Computed values

Na2Al2TeS3 (space group Fmm2) by r2SCAN meta-GGA → volume per atom 23.2 Å³/atom
Fr2Pt3O8 (space group C2/m) by r2SCAN meta-GGA → volume per atom 17.8 Å³/atom
FeAlTiO5 (space group Cmc21) by r2SCAN meta-GGA → volume per atom 10.8 Å³/atom
HgO (space group P3221), +0.8% uniaxial strain along [0001] by HSE06+D3 → volume per atom 17.3 Å³/atom [measured: unstrained HgO (Imm2): volume = 16.13 Å³/atom (diffraction)]
Cd2Sn2P3Sb (space group C2) by DFT-LDA → volume per atom 26.3 Å³/atom
Ti0.25Hf0.75 (space group P63/mmc), substitutionally disordered alloy by r2SCAN meta-GGA → volume per atom 21.1 Å³/atom
Ni2In2O5 (space group P1) by r2SCAN+U → volume per atom 11.2 Å³/atom
La3Au3Sb4 (space group I-43d) by r2SCAN+rVV10 → volume per atom 26.2 Å³/atom
double perovskite Ba2InNbO6 by r2SCAN meta-GGA → volume per atom 14.3 Å³/atom
VPd6Zn5 (space group Cmmm) by r2SCAN meta-GGA → volume per atom 14.1 Å³/atom
Zr2PtS6 (space group P-3m1), +3% uniaxial strain along [1-100] by DFT-LDA → volume per atom 20.0 Å³/atom
Ga2SnVO4 (space group P3) by r2SCAN+U+rVV10 → volume per atom 12.9 Å³/atom
GeSi2Se6 (space group C2/c) by r2SCAN+rVV10 → volume per atom 26.0 Å³/atom
Pb2SiS4 (space group Ama2) by SevenNet-0 (machine-learned potential) → volume per atom 25.8 Å³/atom [measured: Pb2SiS4 (P21/c): volume = 24.43 Å³/atom (diffraction)]
Rb2PbCd2Se4 (space group C2/m), at 2 GPa by r2SCAN meta-GGA → volume per atom 29.6 Å³/atom
ScAl2CNO (space group R-3m) by r2SCAN meta-GGA → volume per atom 11.1 Å³/atom
WBC (space group P2/m), 1 + 1 superlattice by r2SCAN+SOC → volume per atom 9.0 Å³/atom
AgGaSeS (space group Cc) by r2SCAN meta-GGA → volume per atom 23.1 Å³/atom
Sc2CoAs (space group Amm2), +1.2% biaxial strain in the (010) plane by r2SCAN meta-GGA → volume per atom 17.5 Å³/atom
HgMn4Br8 (space group R-3m) by r2SCAN+U+rVV10 → volume per atom 35.3 Å³/atom
Na3Cu3P2S8 (space group P1) by DFT (PBEsol) → volume per atom 19.8 Å³/atom
Cd3HgSe4 (space group I-42m) by WC → volume per atom 28.3 Å³/atom
Ti2Ni2In (space group P4/mbm) by DFT (PBEsol) → volume per atom 14.5 Å³/atom
RbCdYBr5Cl (space group P1), +1% uniaxial strain along [001] by MACE-MPA-0 (machine-learned potential) → volume per atom 40.2 Å³/atom
Al5As3S3 (space group Pmm2) by r2SCAN meta-GGA → volume per atom 22.9 Å³/atom
Li3Bi7S12 (space group C2/m) by r2SCAN meta-GGA → volume per atom 23.9 Å³/atom
Mo3N4 (space group P-3m1) by r2SCAN meta-GGA → volume per atom 10.6 Å³/atom
BaGaSnH (space group P3m1) by r2SCAN meta-GGA → volume per atom 24.3 Å³/atom
Cd5S4Te (space group I-4m2) by DFT (PBEsol) → volume per atom 26.4 Å³/atom
HfTi2Cu3Ga3 (space group Amm2) by HSE06 hybrid DFT → volume per atom 15.1 Å³/atom
Zr3TiBi2 (space group Immm) by r2SCAN meta-GGA → volume per atom 22.9 Å³/atom
NaLaTe2 (space group R-3m) by DFT-LDA → volume per atom 32.6 Å³/atom